* amorphous Zr0.61Ti0.39O2: r2SCAN with HSE06's shift (remark: a learned potential made the glass) theoretical Tauc optical gap 4.30 eV, n (λ = 633 nm) 2.279
* NaCl-type calcium monotelluride (110) surface, top layer half a plane of CaTe, then CaTe, from the bulk band edges: r2SCAN+rVV10 surface EA 2.93 eV [measured: CaTe (Fm-3m): surface electron affinity 3.53 eV (temperature dependence of conductivity and thermionic emission)]
* hexagonal Zr6ZnSn2 intermetallic (P-62m): r²SCAN shear modulus μ 59.1 GPa, modulus of elasticity 150 GPa, Poisson coefficient 0.27, theoretical density 7.07 g/cm3, bulk modulus B 110 GPa, A^U 0.36
* tetragonal GdKNaNbO5 (P4/nmm): r²SCAN elastic constant C11 200 GPa, elastic constant C12 39.8 GPa, elastic constant C13 49.1 GPa, elastic constant C33 118 GPa, elastic constant C44 31.8 GPa, elastic constant C66 32.9 GPa
* monoclinic RbBeInCl4 (rubidium beryllium indium chloride) (P2_1/m): HSE06 theoretical energy band gap 4.70 eV
* hexagonal NaLuO2 (sodium lutetium oxide) (P6_3/mmc), P = 4 GPa: N12 min. optical phonon freq. at Γ (imag. as negative) 35.42 cm^-1, mean electronic dielectric constant ε∞ 3.466, zero-frequency electronic refractive index (directional average) 1.862, ne − no -0.231
* tetragonal Ag5O4PSe (P4/nmm), fluorine at the selenium position (F_Se), in the growth environment that most promotes this defect: r2SCAN with HSE06 band edges formation energy ΔEf with the Fermi level at the center of the bandgap 1.25 eV
* SbS (P-3m1): PET-OMat-S+D3(BJ) (machine-learned potential) volume 25.0 Å3/atom